| compound | space group | case | experiment | functional | remark | result |
|---|---|---|---|---|---|---|
| MgSc2S4 | Fd-3m | - | volume = 21.43 Å³/atom (diffraction) | r2SCAN+rVV10 | - | volume per atom 21.4 Å^3/atom |
| radium beryllium oxide RaBeO2 | Cmce, no. 64 | - | - | DFT-r2SCAN | - | DOS effective mass of electrons m_de 0.40 m₀; minimum directional electron effective mass 0.31 m₀; m*_e along the heaviest axis 0.48 m₀; energy separation to the next conduction band at the CBM 0.20 eV; valence-band DOS effective mass 5.42 m₀; lowest hole effective mass in any crystal direction 0.84 m₀ |
| β-gallium(II) selenide | - | freestanding sheet, 2L | - | r2SCAN+D3(BJ) | - | cleaving energy 0.26 J m-2 |
| TaNi3Ga2 intermetallic | P-3m1, no. 164 | - | - | DFT-r2SCAN | - | mass per unit volume 10.79 g/cm3; E_hull (compound itself excluded from the hull) 65 meV atom⁻¹; E_coh 4.92 eV atom⁻¹; density of states at the Fermi level 0.46 per eV per atom |
| Y3In intermetallic | Pm-3m, no. 221 | spin-unpolarized | - | DFT-PBE | - | mass per unit volume 5.50 g/cm3; E_coh 4.00 eV atom⁻¹; density of states at the Fermi level 1.54 per eV per atom |
| BaAuGa intermetallic | P63/mmc, no. 194 | - | - | DFT-r2SCAN | - | shear modulus μ 12 GPa; elastic modulus 33 GPa |
| Li2MgSnS4 | I-4 | - | - | DFT-r2SCAN | - | mass per unit volume 2.66 g/cm3; E_hull (compound itself excluded from the hull) -10 meV atom⁻¹; E_coh 3.71 eV atom⁻¹ |
| scheelite-type CaMoO4 | I41/a | - | - | DFT-PBEsol | doubtful | direction-averaged hole mass m_h (harmonic mean) 2.088 m₀ |